Simulation summary

[PET-OMat-S (machine-learned potential)] MgS (P4₂/mnm, #136): volume per atom = 24.1 Å3/atom [observed: MgS (Fm-3m): volume 17.61 Å³/atom (diffraction)]
[r2SCAN] PrRhGe₃ (I4mm, #107): ρλ product along the least favorable axis = 20.9 ×10⁻¹⁶ Ω m²